Simulation summary

| Compound | Symmetry | Case | experiment | Functional | Remark | Result |
|---|---|---|---|---|---|---|
| YP | #225 | - | - | MS2 | - | electronic DOS in a window of about ±0.2 eV centered on the Fermi energy 0.078 states/eV per atom |
| HfNb3N4 | P-6m2 | - | - | DFT-PBEsol | - | lowest Γ-point phonon frequency excluding acoustic modes (imaginary reported as negative) 99.07 cm-1; phonon-limited basal-plane resistivity at 300 K 17.76 μΩ-cm; phonon contribution to the c-axis resistivity at 300 K 92.20 μΩ-cm; dimensionless electron–phonon coupling λel-ph 0.210; average distance an electron travels between collisions at 300 K 12.52 nm |
| Ca3Cu2Si2 | #12 | substrate: Si(001) | - | DFT (r2SCAN) | - | ε_misfit on Si(001) (best simple lattice match) 11.6 % |
| CoCrF6 | #87 | - | - | r2SCAN+U | - | mean atomic volume 13 Å3/atom |
| LaIrP | #109 | compare: structure | - | PBE against the same structure | - | energy with respect to the lower-energy polymorph reported for the trial (PBE) 31 meV per atom |
| Y8C3I10 | C2/m | - | - | r2SCAN+rVV10 | - | mean atomic volume 30 Å3/atom |
| SnCuO2 | #99 | nanosheet, number of layers: 4 | - | PBE+D3(BJ) | - | cleaving energy 0.4 J/m² |
| RaBa2Cl6 | #71 | - | - | r2SCAN0 | - | theoretical direct band gap 7.83 eV; ρ_calc 3.91 g/cc; E_compound − E_competing phases 2 meV per atom |
| IrAsS | #31 | - | - | r2SCAN with spin-orbit coupling | - | fraction of the CBM spin texture along a single axis (r2SCAN) 100 %; r2SCAN spin splitting at the conduction band minimum 151 meV; r²SCAN spin-splitting energy ΔE at the VBM 28 meV; valley splitting energy at the top of the valence band with the r2SCAN meta-GGA 0.000 meV |
| MoSi2-type Ti2Pd | - | - | - | r2SCAN+rVV10 | - | total magnetic moment per atom 0.0 μ_B/atom |
| CuSbTe2 | #156 | - | - | r2SCAN, on the structure from HSE06, of the electrons alone, at long wavelengths | - | r2SCAN refractive index 5.705; optical birefringence from the r2SCAN functional 1.542 |
| LiGeSiAs3 | Cc | - | - | r2SCAN+rVV10 | - | formation energy per atom -0.2 eV atom⁻¹ |
| NaCl-type SrO | - | - | electronic permittivity = 3.31 (NaCl type) | r2SCAN with independent particles and HSE06's gap | - | electronic contribution to the relative permittivity at the independent-particle level 3.33; Abbe value 36.6; polarization anisotropy of the absorption onset 0.00 eV; theoretical maximum solar cell efficiency for a film 500 nm thick 0.0 %; linear absorption coefficient at a wavelength of 589 nm 0.00 per μm |
| ScCd3 | #194 | - | - | DFT (r2SCAN) | - | total magnetic moment per atom 0.0 μ_B/atom |
| B1 YS | - | +2% [110] uniaxial strain | unstrained YS (Fm-3m): volume = 20.65 Å³/atom (diffraction) | DFT-PBEsol | - | mean atomic volume 20 Å3/atom |
| half-Heusler ScAuSn | - | - | - | DFT-PBEsol | without LO-TO splitting | maximum zone-center phonon frequency (no LO-TO splitting) 208 cm-1 |
| Y3ZrTe4 | #221 | - | - | DFT (r2SCAN) | - | site magnetic moment (max.) 1.21 μB; saturation magnetization 0.00 T; absolute value of the spin polarization at EF 0.0 %; energetic preference for ferromagnetism over the lowest-lying alternative ordering -143 meV per magnetic atom |
| BaThO3 | Pnma | - | BaThO3 (phase not stated): density = 7.66 g/cm³ | DFT (r2SCAN) | - | ρ_calc 7.99 g/cc; E_compound − E_competing phases 138 meV per atom; cohesive energy (E_coh) 6.80 eV atom⁻¹ |
| alpha-Ga | - | at p = 20 GPa | Ga (Cmce) at ambient pressure: highest zone-centre phonon = 246 cm⁻¹ (Raman scattering) | MACE-MPA-0 (machine-learned potential) | doubtful: it relaxed to a cell whose proportions differ from the given one's by over 8%; without LO-TO splitting | maximum zone-center phonon frequency (no LO-TO splitting) 316 cm-1 |
| AgGaGeS4 | #82 | - | AgGaGeS4 (Fdd2): density = 3.97 g/cm³ (X-ray density, X-ray diffraction) | r2SCAN+rVV10 | - | ρ_calc 4.04 g/cc; E_compound − E_competing phases -2 meV per atom; cohesive energy (E_coh) 3.75 eV atom⁻¹ |
| CoMnPN3 | Cc | element: Co | - | r2SCAN+U (U by linear response) | - | Eg (r2SCAN+U, own U, V = 0) 3.57 eV |
| NiCu3 | #221 | at the lattice parameters of PtCu3 | - | DFT-PBEsol | - | largest on-site spin moment 0.000 μB |
| Zr4CdIn2 | #65 | - | - | DFT (r2SCAN) | - | formation energy per atom -0.3 eV atom⁻¹ |
| Pt2Al3 | #164 | - | Pt2Al3 (phase not stated): density = 9.862 g/cm³ (phase stable below 1794 K, X-ray) | rev-vdW-DF2 | - | ρ_calc 9.71 g/cc; E_compound − E_competing phases -38 meV per atom; electronic density of states at the Fermi level N(EF) 0.18 per eV per atom |
| hexagonal CdTe | - | - | CdTe (F-43m): formation enthalpy = -102 kJ/mol (293 K) | BLYP | - | formation energy per atom -0.5 eV atom⁻¹ |
| Ta2WCo2B4 | #12 | - | - | DFT-PBE | - | ρ_calc 12.74 g/cc; E_compound − E_competing phases 47 meV per atom; cohesive energy (E_coh) 7.21 eV atom⁻¹; electronic density of states at the Fermi level N(EF) 0.50 per eV per atom |
| CsSnCl3 | #194 | - | CsSnCl3 (monoclinic, P21/c): density = 3.45 g/cm³ (single crystal, directly measured density) | r2SCAN+rVV10 | - | ρ_calc 3.58 g/cc; E_compound − E_competing phases 83 meV per atom; cohesive energy (E_coh) 3.28 eV atom⁻¹ |
| MgF2·4H2O | #87 | - | - | r2SCAN+D3 | - | ρ_calc 1.76 g/cc; E_compound − E_competing phases 49 meV per atom |
| Nb2ReTc | Fm-3m | - | - | DFT (r2SCAN) | - | mean atomic volume 16 Å3/atom |
| HgTe | #216 | - | a = 6.46 Å (coloradoite, cubic), density = 8.17 g/cm³ | DFT-PBEsol | - | lattice constant a 6.510 angstrom; ρ_calc 7.900 g/cc; mean NN distance 2.819 angstrom; smallest interatomic separation 2.819 angstrom |
| NaWF7 | R3 | - | - | DFT (r2SCAN) | - | total magnetic moment per atom 0.0 μ_B/atom |
| YPaBr8 | #82 | - | - | r2SCAN+rVV10 | - | formation energy per atom -1.8 eV atom⁻¹ |